When cesium aluminum chloride (CsAlCl4) (I-4) is calculated with PET-MAD, harmonic (on a structure that the potential relaxed and DFT didn't), the ratio of the lowest phonon gap's upper edge to its lower (1 if there is no gap) by a learned potential is 1.38, the zero-point energy by a learned potential is 31.8 meV per atom, the vibrational entropy at 298 K by a learned potential is 248.4 J/(mol K) and the harmonic heat capacity at 298 K by a learned potential is 136.8 J/(mol K).

We ran PET-MAD, harmonic, at constant volume, on a structure that the potential relaxed and DFT didn't on TaNbN2I2 (Pmm2) and found that its harmonic heat capacity at 298 K by a learned potential is 126.6 J/(mol K).

Experiment gives Pb (Fm-3m) at ambient pressure a heat capacity of 26.7 J/(mol K) and a standard entropy of 64.81 J/(mol K) (298.15 K). Experiment gives Pb (fcc, Fm-3m) at ambient pressure a linear thermal expansion coefficient of 28.9 10⁻⁶/K (298 K) and a Grüneisen parameter of 2.73. We ran DFT-PBEsol on face-centered cubic metallic lead (Pb) (P = 4 GPa) and found that its mean linear thermal expansion coefficient at 300 K is 16.04 10⁻⁶/K, its mean Grüneisen parameter at 300 K is 2.120, its heat capacity at constant pressure at 300 K is 25.87 J/(mol K) and its entropy at 298.15 K is 58.68 J/(mol K).

When K4Li4Te3S (I4mm) is calculated with PET-OMAD-S (machine-learned potential), the mean linear thermal expansion coefficient at 300 K is 28.32 10⁻⁶/K, the mean Grüneisen parameter at 300 K is 1.151, the heat capacity at constant pressure at 300 K is 288.0 J/(mol K) and the entropy at 298.15 K is 441.7 J/(mol K).

When OsB2 (Pmmn) is measured, the Sommerfeld coefficient is 1.95 mJ/(mol K²) (below 10 K, by heat capacity, on a single crystal). We ran PBEsol with the coupling to phonons on RuB2-type osmium diboride and found that its Sommerfeld coefficient γ is 2.06 mJ/(mol K²).

When carbon dioxide phase V (CO2) is calculated with PET-OMAD-S (machine-learned potential), the entropy at 298.15 K is 20.991 J/(mol K).

We ran PBEsol, harmonic on NaHgBi (F-43m) and found that its ratio of the lowest phonon gap's upper edge to its lower (1 if there is no gap) by PBEsol is 1.63, its zero-point energy by PBEsol is 17.2 meV per atom and its vibrational entropy at 298 K by PBEsol is 147.6 J/(mol K).

When calcium peroxide (CaO2) (Immm) is calculated with PET-MAD, harmonic (on a structure that the potential relaxed and DFT didn't), the ratio of the lowest phonon gap's upper edge to its lower (1 if there is no gap) by a learned potential is 1.88, the zero-point energy by a learned potential is 60.7 meV per atom, the vibrational entropy at 298 K by a learned potential is 62.1 J/(mol K) and the harmonic heat capacity at 298 K by a learned potential is 60.3 J/(mol K).

We ran PET-MAD, harmonic (on a structure that the potential relaxed and DFT didn't) on HfTaSe (P4/nmm) and found that its ratio of the lowest phonon gap's upper edge to its lower (1 if there is no gap) by a learned potential is 1, its zero-point energy by a learned potential is 22.8 meV per atom, its vibrational entropy at 298 K by a learned potential is 120.0 J/(mol K) and its harmonic heat capacity at 298 K by a learned potential is 72.6 J/(mol K).